compound & space group & case & functional & volume [Å³/atom] & experiment \\
\hline
Ca2N2Se & P-1 & - & r²SCAN & 19 & - \\
ordered GaAs0.5Sb0.5 & Cm & uniaxially strained by -1.5% along [100] & r2SCAN+D4 & 25 & - \\
ZrCrSi2 & Immm & - & r²SCAN & 15 & - \\
elpasolite Rb2KGaF6 & - & - & r²SCAN & 17 & - \\
La4Bi2Te & I-42d & - & r2SCAN+rVV10 & 33 & - \\
L21 Co2ZrSn & - & - & r²SCAN & 15 & volume 15.13 Å³/atom (diffraction) \\
NiRh2Ir & C2/m & - & r²SCAN & 13 & - \\
ZrxCe1−xO2 (x = 0.257) & Fm-3m & substitutionally disordered alloy & r²SCAN & 13 & - \\
SbS2 & C2/m & -1% biaxial strain in the (001) plane & LDA & 22 & - \\
NaLi2Rh3O6 & R-3 & - & MACE-MPA-0+D3(BJ) (machine-learned potential) & 10 & - \\
α-quartz silicon(IV) oxide & - & - & r²SCAN & 13 & volume 12.54 Å³/atom (diffraction) \\
NbCu2Al & P63/mmc & - & SOGGA & 14 & - \\
SrPdBi2 & P4/nmm & - & r2SCAN+rVV10 & 28 & - \\
RbKZnO2 & I4mm & - & r²SCAN & 22 & - \\
Fr2LiTlBr6 & Fm-3m & - & r2SCAN+rVV10 & 33 & - \\
Ba2AgSb & Fm-3m & - & GGA-PBEsol & 34 & - \\
K3Na3CoBr8 & R-3m & - & r2SCAN+U+rVV10 & 31 & - \\
Fe3NiIr4 & I4/mmm & - & r²SCAN & 13 & - \\
BaAg4As3 & P4/mmm & - & r²SCAN & 22 & - \\
Sc7Al8TaF48 & P-1 & - & r²SCAN & 13 & - \\
Ba3Ti2O7 & Fmm2 & uniaxially strained by -2.25% along [010] & r2SCAN+D3(BJ)+SOC & 14 & - \\
Sc2B3N5 & C2 & - & r²SCAN & 10 & - \\
K2MgSnS4 & I-42m & - & GGA-PBEsol & 24 & - \\
wurtzite-derived Mg2SbN3 & - & - & HSE06 & 13 & - \\
B3As2Sb & I-4m2 & (001) in-plane biaxial strain of -2% & OFR2 & 15 & - \\
RuRh2Al3 & P4/mmm & - & PET-OMat-S (machine-learned potential) & 14 & - \\
Sc3NiZn2 & P-3m1 & 9 GPa & r²SCAN & 16 & - \\
La2YAu & Imm2 & - & r²SCAN & 31 & - \\
Pd7SnBi2P2 & I4/mmm & - & r²SCAN & 19 & - \\
A15 Zr3Sn & - & - & HSE06 & 22 & volume 22.31 Å³/atom (diffraction) \\
W2Nb2Si7Ge & I4mm & - & GGA-PBEsol & 14 & - \\
V6CN2 & P312 & - & r2SCAN+SOC & 10 & - \\